With DFT-r2SCAN, we obtain for FeB (space group Cmcm, #63) a density of states within about 0.4 eV of the Fermi energy of 0.530 states/eV per atom, a spin polarization near the Fermi level of -45.68 % and a largest single-site spin moment (m<sub>max</sub>) of 1.866 μB. As measured, FeB (Pnma) has an ordered moment of 1.1 μB (for Fe, 4 K, magnetisation).
With PW91, we obtain for Pt (space group Fm-3m) a density of states within about 0.4 eV of the Fermi energy of 1.486 states/eV per atom.
With DFT (LDA), we obtain for ordered Hf<sub>0.5</sub>Zr<sub>0.5</sub>N (space group P-6m2, #187) a density of states within about 0.4 eV of the Fermi energy of 0.243 states/eV per atom.
Calculations on a Cu-on-Si substitution (Cu<sub>Si</sub>) in HfCoNiSi<sub>2</sub> (space group I-4m2, #119) (1 in 10) with DFT-PBEsol yield a density of states within about 0.4 eV of the Fermi energy of 0.652 states/eV per atom and a largest single-site spin moment (m<sub>max</sub>) of 0.000 μB.
Calculations on Pd2SiGe (space group Pmc21) with DFT-PBEsol yield a density of states within about 0.4 eV of the Fermi energy of 0.268 states/eV per atom and an energy of mixing ΔE<sub>mix</sub> (reference states: PdSi and PdGe, both in space group Pnma) of 13.18 meV per atom.
Calculations on AlIn (space group P4/mmm) with DFT-PBE yield a density of states within about 0.4 eV of the Fermi energy of 0.439 states/eV per atom.
Calculations on Pt3SSe5 (space group R3) with PBE+D3(BJ) (remark: doubtful: it relaxed to a cell whose proportions differ from the given one's by over 8%) yield a density of states within about 0.4 eV of the Fermi energy of 0.230 states/eV per atom.
With DFT-r2SCAN, we obtain for NbMo3 (space group R-3m) a density of states within about 0.4 eV of the Fermi energy of 0.499 states/eV per atom.